Computed values

Zr₂CrFeGe₂ in #11
functional: r2SCAN
largest atomic moment: 2.93 μB
magnetisation: 0.00 T
size of the spin polarisation at Fermi level: 0.0 %
lead of parallel spins over the best other order: -114 meV per magnetic atom

clinopyroxene NaMnGe₂O₆
functional: r2SCAN
largest atomic moment: 3.28 μB
magnetisation: 0.40 T
lead of parallel spins over the best other order: 2 meV per magnetic atom
measured: ordered moment 1.92 μB (for Mn, 3 K, neutron powder diffraction)

cubic CsMnCl₃
functional: r²SCAN+U+rVV10
largest atomic moment: 4.48 μB
magnetisation: 0.00 T
lead of parallel spins over the best other order: -36 meV per magnetic atom

ScCrBr₆ in #163
functional: r²SCAN+rVV10
largest atomic moment: 2.84 μB
magnetisation: 0.00 T
lead of parallel spins over the best other order: -1 meV per magnetic atom

LiCrGe₂O₆ in #146
functional: r2SCAN
largest atomic moment: 2.39 μB
magnetisation: 0.00 T
lead of parallel spins over the best other order: -3.7 meV per magnetic atom
measured: LiCrGe2O6 (monoclinic pyroxene, low-temperature, P21/c): ordered moment 2.33 μB (powder, for Cr, neutron diffraction)

MnCr₂S₄ in #186
functional: HSE06
largest atomic moment: 4.28 μB
magnetisation: 0.55 T
lead of parallel spins over the best other order: -44 meV per magnetic atom
measured: MnCr2S4 (Fd-3m): ordered moment 4.7 μB (powder, for Mn, 4.2 K, neutron diffraction); MnCr2S4 (spinel, Fd-3m): saturation moment per atom 0.186 μB (low temperature, canted Mn sublattice)

Li₂UN₂ in #141
functional: PBE
largest atomic moment: 1.41 μB
magnetisation: 0.40 T
size of the spin polarisation at Fermi level: 92 %
lead of parallel spins over the best other order: 27 meV per magnetic atom

Co2Mn2W3O13 in Cmm2
functional: PBE
largest atomic moment: 3.83 μB
magnetisation: 0.08 T
lead of parallel spins over the best other order: -32 meV per magnetic atom

V₂O₃F₂ in #65
functional: r²SCAN+rVV10
largest atomic moment: 0.80 μB
magnetisation: 0.00 T
size of the spin polarisation at Fermi level: 0.0 %
lead of parallel spins over the best other order: -27 meV per magnetic atom

BeMnN₂ in #122
functional: r2SCAN
largest atomic moment: 2.51 μB
magnetisation: 0.95 T
size of the spin polarisation at Fermi level: 85 %
lead of parallel spins over the best other order: 25 meV per magnetic atom

Hf₄Ni₅Sn₄ in #215
functional: r2SCAN
remark: the magnetic order is undecided
largest atomic moment: 0.13 μB
magnetisation: 0.01 T
size of the spin polarisation at Fermi level: 46 %
lead of parallel spins over the best other order: 2 meV per magnetic atom

MgTaFe₄ in #216
functional: r2SCAN
largest atomic moment: 2.29 μB
magnetisation: 1.04 T
size of the spin polarisation at Fermi level: 49 %

KEuO₂ in #122
functional: PBE
largest atomic moment: 5.92 μB
magnetisation: 0.81 T
size of the spin polarisation at Fermi level: 100 %
lead of parallel spins over the best other order: 23 meV per magnetic atom

NbVOF₅ in #1
functional: r²SCAN+U
remark: the magnetic order is undecided
largest atomic moment: 2.11 μB
magnetisation: 0.33 T
lead of parallel spins over the best other order: 0.0 meV per magnetic atom

Nb3ReCo2 in P4/mmm
functional: r2SCAN
largest atomic moment: 1.73 μB
magnetisation: 0.47 T
size of the spin polarisation at Fermi level: 32 %
lead of parallel spins over the best other order: 6 meV per magnetic atom

Li₅CrF₇ in #1
functional: r²SCAN+U
remark: the magnetic order is undecided
largest atomic moment: 3.09 μB
magnetisation: 0.37 T
lead of parallel spins over the best other order: 0.0 meV per magnetic atom